First-principles data

1. CoSn2 intermetallic (I4/mcm), (100) plane strained biaxially by +1.6%: vdW-DF2 mean atomic volume 21 Å^3/atom; vs experimental value: unstrained CoSn2 (I4/mcm): volume 18.42 Å³/atom (diffraction)
2. Ta2Pb intermetallic (I4/mmm), (110) plane strained biaxially by -2.4%: TM mean atomic volume 19 Å^3/atom
3. GaOPS3 (P1), uniaxially strained by -1.2% along [001]: PBEsol mean atomic volume 20 Å^3/atom
4. TlFeSe2 (C2/m): HSE03 (remark: not the ground state; doubtful) mean atomic volume 26 Å^3/atom; vs experimental value: volume 25.75 Å³/atom (diffraction)